DFT results

When Cd2GeSiP4 in I-4 is calculated with SevenNet-l3i5 (machine-learned potential), the formation energy is -0.2 eV/atom.
When ScPd5As in P4/mmm is calculated with r²SCAN, the formation energy is -0.7 eV/atom.
When hcp cobalt is calculated with r²SCAN, the formation energy is 0.0 eV/atom. In experiments on Co (face-centered cubic, Fm-3m), the formation enthalpy is 0.11 kcal/mol (298 K, relative to hexagonal Co).
We ran r²SCAN on Tb3GaO6 in Cmc21 and found that its formation energy is -3.5 eV/atom.
We ran PBEsol on potassium hexafluoroaluminate in Fm-3m (started as Fm-3m) and found that its formation energy is -3.2 eV/atom. Experiment gives K3AlF6 (I41/a) a formation enthalpy of -3330 kJ/mol (298 K, thermochemical tables).
We ran r2SCAN+U on FrBa2Cr2F11 in I4/mmm and found that its formation energy is -3.5 eV/atom.
When Ti2V3N5 in P-6m2 is calculated with PBEsol, the formation energy is -1.5 eV/atom.
When Au4InBiSb2 in I4/mmm is calculated with r²SCAN, the formation energy is -0.1 eV/atom.
When Na8SrZnW2N8 in C2 is calculated with HSE06, the formation energy is -0.4 eV/atom.
We ran r²SCAN on ordered Mg0.5Hg0.5S in P-4m2 and found that its formation energy is -0.9 eV/atom.
When La2V5Sb3 in Amm2 is calculated with r2SCAN+rVV10, the formation energy is -0.7 eV/atom.
When NiCo4Te10 in C2/m is calculated with r²SCAN, the formation energy is -0.2 eV/atom.